Simulation summary

hexagonal Re2C [P63/mmc, no. 194] was studied in r2SCAN, where its magnetic moment equals 0.0 μB per atom.
Substitutional In on the Cd site in cubic CdAuLi2 [Fm-3m, no. 225] (1 in 8) was studied in r²SCAN+D4 (remark: doubtful: it includes the strain energy of another functional's geometry), where its substitution energy equals -0.1 eV.
trigonal ordered Cd0.5Hg0.5S0.5Se0.5 [P3m1, no. 156] was studied in HSE06+D3(BJ), where its calculated smallest direct gap equals 0.809 eV.
When CuSc (Pm-3m) is measured, a = 3.256 Å (CsCl type, 298 K). CsCl-type CuSc was studied in PBEsol, where its density equals 5.448 g/cm³, its mean distance to the nearest neighbour equals 2.780 Å, its lattice constant a equals 3.210 Å and its mean distance from the Sc site to its 8 nearest neighbours equals 2.780 Å.
Within r2SCAN, hexagonal Ni2Cu2NaTe3 [P-6m2, no. 187] is found to have a formation energy of -0.2 eV per atom.
Within PBEsol, trigonal GaIn2P2Sb [P3m1, no. 156] (+4.5% shear strain between [0001] and [11-20]) is found to have an energy relative to the unstrained cell of 4.202 meV/atom and a shear stress of 1.122 GPa.
cubic B3AsS6 [Pa-3, no. 205] was studied in r2SCAN, where its volume equals 25 Å³ per atom.
When ReO3 (Pm-3m) is measured, the volume is 13.02 Å³/atom (diffraction). cubic ReO3 [Pm-3m] was studied in PBEsol, where its volume equals 13 Å³ per atom.
Within PBE+D3(BJ), a 2D slab of 1T-HfS2 (5 layers) is found to have a cleavage energy of 0.4 J/m².
Within PBE, La4Hf3O12 [R-3] is found to have a density of 8.04 g/cm³, an energy above competing phases of 52 meV/atom and a cohesive energy of 7.34 eV/atom.
tetragonal TiCdNa2S4 [I-4, no. 82] was studied in DD-r²SCANH with spin-orbit coupling, where its calculated band gap equals 3.7 eV.
monoclinic Nb2Mn2O9 [C2/m, no. 12] was studied in r²SCAN+U, where its calculated least direct gap equals 2.37 eV.
orthorhombic MoW2RuC4 [Pmm2, no. 25] was studied in PBEsol, where its formation energy equals 0.0 eV per atom.
monoclinic Sn2Na2O3 [C2, no. 5] was studied in r2SCAN, where its volume equals 18 Å³ per atom.
Within PBEsol, Heusler GaNi2Ta is found to have a density of states within about 0.2 eV of the Fermi level of 0.545 states/eV per atom, a mean Fermi velocity of 3.641 10⁵ m/s, a shear modulus (Hill average) of 45.48 GPa, a Young's modulus (Hill average) of 127.4 GPa, an elastic constant C11 of 233.8 GPa and an elastic constant C12 of 204.8 GPa.
Within r2SCAN, PtAl [I41/amd] (on the lattice of PtCu) is found to have a density of states within about 0.2 eV of the Fermi level of 0.226 states/eV per atom, a mean Fermi velocity of 9.296 10⁵ m/s, a Drude plasma energy (mean over directions) of 6.397 eV, a Drude plasma energy (in the basal plane) of 6.719 eV, a Drude plasma energy (along c) of 5.699 eV and a resistivity times mean free path, ρλ (mean over directions) of 12.27 10⁻¹⁶ Ω m².
Within r2SCAN, PmMg9Cd6Bi11 [P1] is found to have a formation energy of -0.2 eV per atom.
Experiment gives Li2Te (Fm-3m) a volume of 22.93 Å³/atom (diffraction). antifluorite Li2Te [Fm-3m, no. 225] was studied in PET-MAD-S 1.6 (machine-learned potential), where its volume equals 23 Å³ per atom.
Within PBE, monoclinic MnMgLa2O6 [P21/c, no. 14] is found to have a magnetic moment of 0.0 μB per atom.
Within PBEsol, cubic ordered Cs0.25Rb0.75F [Pm-3m, no. 221] is found to have a shear modulus (Hill average) of 13.33 GPa, a Young's modulus (Hill average) of 34.55 GPa, a highest zone-centre vibration of the computed cell of 189.6 cm⁻¹, an energy of mixing from CsF and RbF in the Fm-3m structure of 11.66 meV/atom, a Poisson's ratio (Hill average) of 0.296 and a longitudinal speed of sound in a polycrystal of 3.334 km/s.
rhombohedral ordered Sr0.25Ca0.75O [R-3m, no. 166] was studied in r2SCAN, where its formation energy equals -3.1 eV per atom.
orthorhombic TlNa3K2O4 [Ibam, no. 72] was studied in r2SCAN, where its density equals 3.49 g/cm³ and its cohesive energy equals 3.04 eV/atom.
Within r2SCAN, tetragonal RhKSb [P4/nmm, no. 129] is found to have a formation energy of -0.5 eV per atom.
orthorhombic PdK2Sb2 [Cmcm, no. 63] was studied in r²SCAN+rVV10, where its formation energy equals -0.6 eV per atom.
Within LDA, tetragonal AlAg2SrSb [I4mm, no. 107] is found to have a volume of 22 Å³ per atom.
Within r2SCAN, NaNbS2 [P63/mmc] is found to have a static dielectric constant of 12.
Within r2SCAN, triclinic Ga3ZnTc5Si6 [P-1, no. 2] is found to have a density of 7.77 g/cm³ and a cohesive energy of 5.12 eV/atom.
cubic ScLa3O [Pm-3m, no. 221] was studied in r2SCAN, where its density equals 5.87 g/cm³, its energy above competing phases equals 58 meV/atom, its cohesive energy equals 4.96 eV/atom and its states at Fermi level equals 0.81 per eV per atom.
In the lab, NbKO3 (Amm2) shows a static permittivity of 700 (293 K, approximate value). Within PBEsol, rhombohedral perovskite NbKO3 is found to have a static dielectric constant of 45.
half-Heusler PtMnSb was studied in r2SCAN, where its shear modulus equals 35 GPa and its Young's modulus equals 96 GPa.
Within LDA, a neutral S-site vacancy in pyrite-type CuS2 (24-atom cell, S-rich) (remark: doubtful: it includes the strain energy of another functional's geometry) is found to have a formation energy of 1.7 eV.
Within r²SCAN+rVV10, Na2HgSe2 [Ibam] is found to have a calculated least direct gap of 1.19 eV.